compound; symmetry; case; expt.; method; result
In5GaCl8; F-43m; -; -; r2SCAN+rVV10; "⟨q_Bader⟩(In) 0.79 e; ⟨q_Bader⟩(Ga) 1.64 e; ⟨q_Bader⟩(Cl) -0.70 e"
CdMnIn2Cl6; R-3; -; -; r2SCAN+U+rVV10 shifted to the HSE06 gap; "index of refraction at 589 nm for light polarized perpendicular to the c-axis 2.11; index of refraction along c at a wavelength of 589 nm 2.09"
orthorhombic tritantalum pentanitride; -; -; -; r²SCAN; "dimensionless Fröhlich hole–LO-phonon coupling strength 0.80; electron Fröhlich coupling constant 0.83"
LaRu2Al2B; P4/mmm; neutral Al vacancy, Al-rich; -; r²SCAN; defect formation energy 2.96 eV
Cd4Sn2SeTe5; P3m1; -; -; DFT-LDA; cell volume per atom 27.0 Å³/atom
Y3AuGa3Ge2; P-62m; -; -; r²SCAN; "⟨q_Bader⟩(Y) 1.61 e; ⟨q_Bader⟩(Au) -1.39 e; ⟨q_Bader⟩(Ga) -0.15 e; ⟨q_Bader⟩(Ge) -1.49 e"
Co3Mn3Nb2O16; P1; -; -; r2SCAN+U shifted to the HSE06 gap; "calculated absorption edge offset above E_g 0.11 eV; lowest photon energy with direct absorption coefficient α_dir ≥ 10 μm⁻¹ 3.17 eV; 589 nm absorption coefficient due to k-conserving transitions 0.00 per μm; ideal solar cell efficiency η (thickness L = 0.5 μm, direct absorption) 8.7 %"
Sn4S3Se; Amm2; 3 GPa; SnS0.75Se0.25 (alloy, orthorhombic, Pnma): smallest direct gap = 1.2 eV (film, UV-Vis transmission); HSE; calculated E_g^dir 0.825 eV
NaCaNbO4; Cmcm; -; -; r²SCAN; "electron effective mass along b 0.60 m₀; electron effective mass m_e* along the a direction 0.65 m₀; effective electron mass in the c direction 0.70 m₀"
GeSiS4; I-4; -; -; r2SCAN + spin-orbit coupling; "magnitude of the valence-band spin splitting 13 meV; spin splitting of the conduction band 0.00 meV"
Ca2MnNbO6; P21/m; -; -; r2SCAN+U; "E above hull 14 meV atom⁻¹; calculated density 4.57 g/cm³"
Y7Pt3; P63mc; -; -; r²SCAN; "worst-axis resistivity scaling figure of merit ρ_0 × λ 40.8 ×10⁻¹⁶ Ω m²; current spin polarization 14 %"
CuBO2; I-42d; -; -; MACE-MPA-0 (machine-learned potential); lowest ω_opt(Γ) (< 0 if imaginary) 57.60 cm⁻¹
B-divanadium pentoxide (100) surface; -; outermost layer O, subsurface V, from the bulk band edges; -; r²SCAN; surface IP 9.00 eV
Pd2Au3Ga2; C2/m; -; -; r²SCAN; "unscreened Drude ħω_p 6.75 eV; unscreened plasma energy (minimum over polarisation directions) 5.36 eV; −ε_1/ε_2 at 633 nm 0.73; fraction of incident sunlight absorbed by an opaque specimen 31 %; light transmittance τ_v of a 10 nm layer 36 %; hyperbolic spectral bandwidth Δ(ħω) 0.00 eV"
MgSnF4; C2; -; -; r2SCAN+rVV10; "calculated density 4.42 g/cm³; formation energy with respect to competing phases 45 meV atom⁻¹; cohesive energy 4.59 eV/atom"